BeThB2O6 in Pca21 | DD-r²SCANH with spin-orbit coupling | DD-r²SCANH direct–fundamental gap difference E_g,dir − E_g: 0.00 eV
tetragonal TiMo2 in I4/mmm | EAM (force field) | frequency of the lowest Γ-point optical mode (negative values denote imaginary frequencies): 177.9 cm^-1
Co7Zn in Im-3m | r²SCAN | D_calc: 8.87 g/cc | cohesive energy E_c: 4.31 eV atom⁻¹ | DOS at E_F: 0.64 per eV per atom
orthorhombic HfAsI in Pmmn | r²SCAN+D4, averaged at 300 K | average hole effective mass: 0.24 mₑ
tetragonal Pb2VTcO6 in P4/nbm | r²SCAN linear response, Monte Carlo | T_N (linear response): 586 K
cubic cesium aluminate (CsAlO2) in Fd-3m, Ge_Al, 1 of 8 replaced | PBE (remark: doubtful: it includes the strain energy of another functional's geometry) | energy of substitution: 5.58 eV
Cs2NaLuCl6 double perovskite | PBE0 | E_f: -2.31 eV atom⁻¹; vs expt.: formation enthalpy -2390 kJ/mol, or -2.48 eV/atom (ideal cryolite (elpasolite), cubic, single crystal, 298 K, solution calorimetry with thermochemical cycle)
rhombohedral HgTcO4 in R-3 | r²SCAN | D_calc: 4.37 g/cc | ΔE vs. competing phases: 50 meV/atom | cohesive energy E_c: 4.20 eV atom⁻¹
LiI in Fm-3m, temperature: 300 | self-consistent phonons (a learned potential corrected by r²SCAN+rVV10, on DFT's structure as the potential relaxed it when warm) | lowest static phonon frequency in the supercell at 300 K (SCPH, r2SCAN-corrected potential): 26 cm^-1 | lowest cell-doubling ω_static (SCPH, 300 K, r2SCAN-corrected MLP): 44 cm^-1 | static-limit frequency of the softest q = 0 optical phonon at 300 K from SCPH with a machine-learned force field corrected to r²SCAN: 137 cm^-1 | static ω of the lowest optical phonon at Γ (if polar, T = 300 K, SCPH, r²SCAN-corrected ML potential): 137 cm^-1 | anharmonicity metric σ_A (SCPH, T = 300 K, relaxed with an MLFF corrected to the r2SCAN+rVV10 level): 0.45 | F_vib(300 K, SCPH, r2SCAN-corrected MLIP): -48.5 meV/atom
B1 strontium sulfide | PBEsol | mean atomic volume: 26.7 Å³/atom; vs expt.: volume 27.27 Å³/atom (diffraction)
monoclinic Ge2P2S6 in P21/c | r²SCAN+D4 | mean atomic volume: 22.2 Å³/atom
A15 Mo3Re | r²SCAN | D_calc: 12.66 g/cc | ΔE vs. competing phases: 14 meV/atom | cohesive energy E_c: 6.10 eV atom⁻¹ | DOS at E_F: 0.74 per eV per atom
cubic ThPdSn in F-43m | SevenNet-l3i5 (machine-learned potential) | bulk modulus: 90 GPa
monoclinic ordered TiSi0.5Ge0.5 in C2/m, (010) surface, 7.3 Å thin film | PBE | surface energy per unit area: 1.61 J/m²
wurtzite gallium nitride | HSE06 | theoretical bandgap energy: 3.21 eV; vs expt.: band gap 3.39 eV (2H, direct)
2H-tungsten ditelluride, freestanding sheet, 1-layer | optB88-vdW | cleaving energy: 0.37 J/m²
orthorhombic CsLuBiF7 in Imma | r²SCAN | E_f: -3.39 eV atom⁻¹
monoclinic RbFeSe2 in C2/c | HSE06 | theoretical bandgap energy: 2.14 eV
cubic Na2PdSb in F-43m | anisotropic Eliashberg theory in PBEsol | superconducting critical temperature T_c (anisotropic Migdal–Eliashberg): 1.8 K
Fe2Ta4S5Se5 in Cm, spins ferromagnetic | PBE | magnetic moment: 0.11 μB per atom
tetragonal PrAu2Al2 in P4/nmm, under biaxial strain of -0.75% in the (110) plane | PBEsol | mean atomic volume: 19.7 Å³/atom
V2WRuP4 in P21 | r²SCAN | D_calc: 7.72 g/cc | cohesive energy E_c: 5.34 eV atom⁻¹ | DOS at E_F: 0.53 per eV per atom
orthorhombic strontium stannate in Pnma, (100) surface, 11.6 Å thin film | PBE | mean nearest-neighbour (NN) spacing: 2.141 Å | slab thickness d between the centres of the outermost atoms: 10.86 Å | separation of the closest pair of atoms: 1.969 Å
orthorhombic Na2LiAuTe2 in Ibam | r²SCAN | mean atomic volume: 28.9 Å³/atom